Simulation summary

When Na₃Sr₂WO₆ [C2/m] is calculated with r2SCAN+U, the ΔE_hull is 69 meV atom⁻¹ and the density ρ is 5.15 g/cm³.
We ran HSE06 on Cs2RbCr2Br7 [I4/mmm] and found that its theoretical smallest direct band-gap energy E_g,dir is 0.67 eV.
We ran r2SCAN on Cs2NaAuF6 [I4/mmm] and found that its second-order elastic constant C11 is 58.5 GPa, its second-order elastic constant C12 is 25.1 GPa, its second-order elastic constant C13 is 16.7 GPa, its second-order elastic constant C33 is 48.8 GPa, its second-order elastic constant C44 is 14.2 GPa and its second-order elastic constant C66 is 22.2 GPa.
We ran r2SCAN+D3(BJ) on Cu₂ZrO₃ [P2₁/m] and found that its mean atomic volume is 12.4 Å³ per atom.
We ran r2SCAN+rVV10 on Cs₂GeI₂Br₂ [I4/mmm] and found that its Bader volume averaged over Cs sites is 39.4 Å3, its Bader volume averaged over Ge sites is 17.9 Å3, its Bader volume averaged over I sites is 56.6 Å3 and its Bader volume averaged over Br sites is 35.1 Å3.
When Zr₄Co₄NiPd [Pmmn] (2/2 superlattice) is calculated with MGGAC, the density of states within about 0.4 eV of the Fermi energy is 0.940 states/eV per atom.
We ran r2SCAN on Mn2PdN [R-3m] and found that its G is 71.4 GPa, its E is 183 GPa, its transverse contraction ratio is 0.28, its density ρ is 7.83 g/cm³, its bulk modulus (K) is 139 GPa and its A^U is 0.52.
We ran r2SCAN on SrMg₂Zn₂In₂ [R3̄m] and found that its unscreened plasma energy of the conduction electrons is 4.22 eV, its smallest eigenvalue of the unscreened plasma frequency tensor is 2.93 eV, its lowest volume plasmon energy E_p is 11.12 eV, its α_s (opaque sample) is 41 %, its T_vis of a 10 nm film is 14 % and its width of the hyperbolic region is 0.00 eV.
We ran r2SCAN on Zr₄Si₃Sb₅ [P4̄m2] and found that its G is 78 GPa and its E is 187 GPa.
We ran r2SCAN+U on Ba₄YPu₃O₁₂ [P1̄] and found that its heat of formation is -3.38 eV per atom.
We ran r2SCAN+rVV10 on K₂PuSnS₄ [P2/m] and found that its valence-band separation E_v1 − E_v2 within the VBM spin channel is 0.06 eV.
When C₁₂N₂Br₂F₈ [P2₁/c] is calculated with r2SCAN+rVV10, the theoretical smallest direct band-gap energy E_g,dir is 2.05 eV.
When Pb₃Zn₃PoO₆(PO₄)₂ [P321] is calculated with r2SCAN + SOC, the valence-band spin splitting Δ_v is 28 meV and the conduction-band spin splitting Δ_c is 1 meV.
When K2Na2NpO4 [C2/m] is calculated with r2SCAN+U, the O 2p orbital occupancy per atom is 5.0 and the VBM-referenced center of mass of the occupied O 2p partial DOS is -2.69 eV.
When Co₅RhO₈ [R3̄m] (for T = 300 K) is calculated with r2SCAN+U, the single-grain lattice thermal conductivity κ_l (a axis, 100 nm grain) is 21 W/mK, the κ_L ∥ b (within one 100 nm grain) is 21 W/mK and the grain-interior phonon thermal conductivity parallel to c at 100 nm grain size is 25 W/mK.
We ran r2SCAN on Y₂VO₄(PO₄) [I4̄m2] and found that its n_o is 1.829 and its n (E ∥ c) is 1.991.
When Sr₂P₇Br [P2₁3] is calculated with r2SCAN, the isochoric specific heat capacity (298 K) is 0.465 J/(g K).
When Ra₂Ru₇O₁₈ [P1̄] is calculated with r2SCAN, the heat of formation is -1.49 eV per atom.
When BaAg₂Ga₂ [P4/nmm] is calculated with r2SCAN, the real dielectric function ε_1(633 nm) is -12 and the optical dielectric constant (imaginary part, 633 nm) is 16.
When Zn₂GeSiN₄ [Pm] is calculated with r2SCAN, the mean atomic volume is 11.0 Å³ per atom.
When Pd₅ZnP [P4/mmm] is calculated with r2SCAN, the second-order elastic constant C11 is 239 GPa, the second-order elastic constant C12 is 165 GPa, the second-order elastic constant C13 is 131 GPa, the second-order elastic constant C33 is 247 GPa, the second-order elastic constant C44 is 58.8 GPa and the second-order elastic constant C66 is 102 GPa.
We ran r2SCAN on trirutile Bi₂MgO₆ and found that its Bi-projected mean phonon frequency is 154 cm-1, its Mg-projected mean phonon frequency is 308 cm-1 and its O-projected mean phonon frequency is 414 cm-1.
We ran r2SCAN+rVV10 on ThPo₂Cl₂ [C2/m] and found that its Fermi-level density of states is 0.21 per eV per atom.
We ran r2SCAN+U on NiPdO₃ [R3̄] and found that its square root of the per-axis mean-square displacement (MSD) of Ni at 0 K is 0.038 Å, its square root of the per-axis mean-square displacement (MSD) of Pd at 0 K is 0.028 Å and its square root of the per-axis mean-square displacement (MSD) of O at 0 K is 0.050 Å.
When the random-alloy phase of AgAlSSe [I4̄2d] is calculated with HSE06, the theoretical SOC-corrected band gap is 2.58 eV and the theoretical bowing parameter b of the energy gap is 0.54 eV.
We ran r2SCAN on YNbPt₆ [P4/mmm] and found that its total DOS at the Fermi energy calculated with SOC is 0.17 per eV per atom and its spin-orbit-corrected cohesive energy E_coh is 6.02 eV per atom.
When C₄H₇BrINS₂ [Cc] (under 12 GPa) is calculated with r2SCAN+D3(BJ), the lattice constant a is 13.48 Å, the b-axis length is 5.494 Å, the c-axis lattice parameter is 10.70 Å, the density ρ is 3.499 g/cm³, the nearest-neighbor distance averaged over all atoms is 1.357 Å and the distance from hydrogen to the closest atom in its first coordination shell is 1.074 Å. When C4H7BrINS2 (Cc) is measured, a = 15.687, b = 5.807, c = 12.675 Å (293 K, X-ray diffraction, on the paper's own axes).
When InGaPSb [R3m] is calculated with WC, the mean atomic volume is 27.5 Å³ per atom.
When RbTlSe [P3m1] is calculated with r2SCAN+rVV10, the m* of holes parallel to the (001) plane is 1.3 m₀ and the hole effective mass along the c axis is 0.85 m₀.
When Y₂MgCu₂ [P4/mbm] is calculated with r2SCAN, the Y-projected mean phonon frequency is 116 cm-1, the Mg-projected mean phonon frequency is 191 cm-1 and the Cu-projected mean phonon frequency is 121 cm-1.
We ran r2SCAN with HSE06 band edges on Nᵢ in Hf₂N₂S [P3̄m1] (under the most favorable growth conditions for the defect) and found that its formation energy in the +1 charge state with the Fermi level at the valence band maximum is 4.17 eV, its formation energy in the 0 charge state with the Fermi level at the valence band maximum is 4.35 eV, its formation energy in the -1 charge state with the Fermi level at the valence band maximum is 4.71 eV, its formation energy in the -2 charge state with the Fermi level at the valence band maximum is 7.27 eV and its formation energy in the -3 charge state with the Fermi level at the valence band maximum is 8.03 eV.
When PuOF₂ [C2/c] is calculated with r2SCAN shifted to the HSE06 gap, the refractive index n (λ → ∞) is 1.90, the electronic dielectric constant is 3.62, the index of refraction at 589 nm is 2.02, the optical birefringence (λ → ∞) is 0.361, the birefringence (λ = 589 nm) is 0.498 and the Abbe number V_d is 7.4.